Simulation summary

Compound  Symmetry  System  Theory  Result  experiment
Ni₂Cu₃Al₃  P4mm  -  PET-OMat-S (machine-learned potential)  lowest zone-centre optic mode frequency (negative when imaginary) 101.8 1/cm  -
HfPd₂Si₂  I4/mmm  -  PET-OMAD-S (machine-learned potential)  lowest zone-centre optic mode frequency (negative when imaginary) 100.0 1/cm  -
AlBP₂  P4̄m2  ε_biax = -1.5% in the (110) plane  DFT (LDA)  lowest zone-centre optic mode frequency (negative when imaginary) 183.5 1/cm  -
B2 RuGa  Pm3̄m  ε_biax = +1% in the (110) plane  DFT (LDA)  lowest zone-centre optic mode frequency (negative when imaginary) 209.3 1/cm  -
stishovite (SiO₂)  -  under uniaxial strain of -2% in the [110] direction  DFT (PBEsol)  lowest zone-centre optic mode frequency (negative when imaginary) 212.8 1/cm; κ_l,avg (300 K) 91.45 W/(m·K); phonon thermal conductivity κ_ph in the plane normal to c at 300 K 75.94 W/(m·K); c-axis lattice thermal conductivity at 300 K 122.5 W/(m·K); orientation-averaged phonon thermal conductivity at 300 K for isotopically pure material 93.62 W/(m·K)  unstrained SiO2 (P42/mnm): thermal conductivity = 80 W/(m K) (single crystal, 295 K, time-domain thermoreflectance)
TaWVRu  F4̄3m  -  DFT (PBEsol)  lowest zone-centre optic mode frequency (negative when imaginary) 163.4 1/cm; λ_ep 0.266; electron mean free path at 300 K 13.68 nm  -
WC-type NbN  -  under biaxial strain of +2% in the (112̄0) plane, other dimensions fixed  PET-OMAD-S (machine-learned potential)  lowest zone-centre optic mode frequency (negative when imaginary) 465.3 1/cm  -
CaCd₂P₂  P3̄m1  -  DFT (PBEsol)  lowest zone-centre optic mode frequency (negative when imaginary) 76.14 1/cm; κ_l,avg (300 K) 3.502 W/(m·K); phonon thermal conductivity κ_ph in the plane normal to c at 300 K 3.748 W/(m·K); c-axis lattice thermal conductivity at 300 K 3.009 W/(m·K); orientation-averaged phonon thermal conductivity at 300 K for isotopically pure material 3.550 W/(m·K)  -